crystal & space group & system & theory & remark & result & observed \\
\hline
cubic AlSr₃O & Pm3̄m, #221 & - & DFT-HSE06 & - & wavenumber of the lowest-lying optical phonon at the Brillouin zone centre (negative if imaginary) 85.63 cm-1 & - \\
S & P21/c & at 8 GPa & AK13 & - & effective mass of electrons 1.20 mₑ & - \\
rhombohedral Sr₂GeI₆ & R3̄m, #166 & - & r2SCAN+rVV10 & - & hole effective mass in the ab plane 1.0 mₑ & - \\
triclinic C₂₆H₃₄N₈NiO₆S₂ & P1̄, #2 & - & r2SCAN+rVV10 & - & V_zz at the Ni nucleus -5.48 ×10²¹ V/m²; asymmetry parameter η of the Ni EFG tensor 0.15; absolute value of the nuclear quadrupole coupling constant of nickel 21.4 MHz; max. NQR freq. (Ni) 10.8 MHz; V_zz at the S nucleus 21.3 ×10²¹ V/m²; asymmetry parameter η of the S EFG tensor 0.05 & - \\
tetragonal Sn₂InBr₅ & I4/mcm, #140 & n-type carriers & HSE06 + spin-orbit coupling & - & Seebeck coefficient at 300 K and a carrier concentration of 1e+18 cm⁻³ -490 μV/K; Seebeck coefficient at 300 K and a carrier concentration of 1e+19 cm⁻³ -293 μV/K; Seebeck coefficient at 300 K and a carrier concentration of 1e+20 cm⁻³ -106 μV/K; Seebeck coefficient at 300 K and a carrier concentration of 1e+21 cm⁻³ -45 μV/K & - \\
hexagonal Ba(ClO₄)₂·3H₂O & P6₃/m, #176 & - & DFT-r2SCAN & - & average volume per atom 11.0 A^3/atom & volume 11.07 Å³/atom (diffraction) \\
tetragonal CdLaAsO & P4/nmm, #129 & - & Boltzmann equation in r2SCAN & - & fraction of the phonon thermal conductivity carried by interband tunneling at 300 K (r2SCAN BTE) 3.58 %; max/min LTC anisotropy at 300 K (DFT-r2SCAN + BTE) 2.06; worst-direction phonon thermal conductivity k_ph at 300 K (Boltzmann transport, r2SCAN) 2.19 W/(m·K); average relative linewidth ⟨Γ/ω⟩ at 300 K from the r2SCAN phonon Boltzmann equation 2.71 %; isotropic average of the lattice thermal conductivity tensor at 300 K (Boltzmann transport, r2SCAN meta-GGA) 3.75 W/(m·K) & - \\
orthorhombic Ba₅As₂OS & Cmc2₁, #36 & - & HSE06 + spin-orbit coupling & - & Seebeck coefficient at zero doping and 600 K with 1/τ(E) ∝ DOS(E) -185 μV/K; Seebeck coefficient at zero doping and 900 K with 1/τ(E) ∝ DOS(E) -213 μV/K & - \\
tetragonal ZnIr₃Sc₄ & I4/mmm, #139 & - & DFT-r2SCAN & - & V_zz at the Sc nucleus 1.40 ×10²¹ V/m²; asymmetry parameter η of the Sc EFG tensor 0.41; absolute value of the nuclear quadrupole coupling constant of scandium 7.44 MHz; max. NQR freq. (Sc) 1.57 MHz; V_zz at the Zn nucleus 1.89 ×10²¹ V/m²; asymmetry parameter η of the Zn EFG tensor 0.00 & - \\
AgZnInSe3 & Cm & Ag vacancy, in the growth that favours it most & r2SCAN+rVV10 with HSE06 band edges & further charges may be stable & formation energy at the VBM for charge state +1 1.31 eV; formation energy at the VBM for charge state -1 0.78 eV & - \\
cubic AlRu₄Fe₄Si₇ & P4̄3m, #215 & - & DFT-r2SCAN & - & formation enthalpy -0.43 eV per atom & - \\
tetragonal PtTa₂Ti & P4₂/mmc, #131 & - & DFT-r2SCAN & - & ⟨q_Bader⟩(Ti) 1.11 e; ⟨q_Bader⟩(Ta) 0.62 e; ⟨q_Bader⟩(Pt) -2.35 e & - \\
hexagonal GaMnO₃ & P6₃/mmc, #194 & on the lattice of NiGaO3 & DFT-HSE06 & doubtful: the run may have ended in a false, metastable or unconverged electronic or spin state & wavenumber of the lowest-lying optical phonon at the Brillouin zone centre (negative if imaginary) -1991 cm-1 & - \\
RbBa2MnCl8 & P-1 & - & r2SCAN+U+rVV10 & - & energy separation between the spin-up and spin-down valence band maxima 0.03 eV; width of the fully spin-polarized energy window above the CBM 2.51 eV & - \\
cubic BaO & I4̄3d, #220 & - & DFT-r2SCAN & - & ρ 5.14 g/cm^3; signed distance to the hull of all other phases (positive above) 200 meV per atom; cohesive energy of the solid 5.00 eV per atom & BaO (Fm-3m): cohesive energy 5.09 eV per atom; BaO (cubic, Fm-3m): density 5.992 g/cm³ (single crystal, 298 K) \\
Sc5SbTe4 & I4/m & - & r2SCAN+rVV10 & - & interband ε_2 at 0.5 eV 9.5; interband ε_2 at 0.75 eV 5.5; interband ε_2 at 1 eV 4.3; interband ε_2 at 1.25 eV 4.4; interband ε_2 at 1.5 eV 3.6; interband ε_2 at 2 eV 4.8 & - \\
orthorhombic Sn₂RuY & Cmcm, #63 & - & DFT-r2SCAN & - & unscreened Drude plasma frequency ħω_p 3.46 eV; minimum unscreened ħω_p over polarizations 2.46 eV; lowest-energy plasmon 15.72 eV; solar absorptance α_s (opaque) 49 %; T_vis of a 10 nm film 24 %; width of the hyperbolic region 0.00 eV & - \\
monoclinic TaBaKS₄ & P2₁/m, #11 & - & r2SCAN+rVV10 & - & ΔE_hull 16 meV per atom; cohesive energy of the solid 5.10 eV per atom; ρ 3.91 g/cm^3; energy of formation including the spin-orbit interaction -1.697 eV per atom & - \\
LaPdPtSi2 & P4/nmm & - & DFT-r2SCAN & - & absolute value of the nuclear quadrupole coupling constant of palladium 24.9 MHz; max. NQR freq. (Pd) 7.48 MHz & - \\
Y2Ir4Ga3Al & P-4m2 & - & DFT-r2SCAN & - & optical dielectric constant (real part, 633 nm) 2.1; absorptive part ε_2 of the complex permittivity for 633 nm light 23 & - \\
BaSrHfSnO6 & F-43m & - & DFT-HSE06 & - & ion-clamped dielectric constant 3.89; refractive index n 1.97; refractive index anisotropy (Δn) 0.000; reflectance in the transparent region below the gap 0.107; α_el 16.4 Å³ per formula unit & - \\
trigonal Sb₂Te (0001)/tetragonal ZrO₂ (101) contact & - & - & r2SCAN+rVV10 with HSE06 band edges & this method failed a lab check: a barrier's change between two metals on one substrate & barrier height Φ_Bn 1.59 eV; barrier height Φ_Bp 4.10 eV & - \\
triclinic Ni₁₃Cr₂ & P1̄, #2 & - & DFT-r2SCAN & - & average Bader volume of Cr 9.7 Å^3; average Bader volume of Ni 11.0 Å^3 & - \\
trigonal Na₂SeF₆ & P3̄1m, #162 & - & DFT-r2SCAN & - & average volume per atom 13.3 A^3/atom & - \\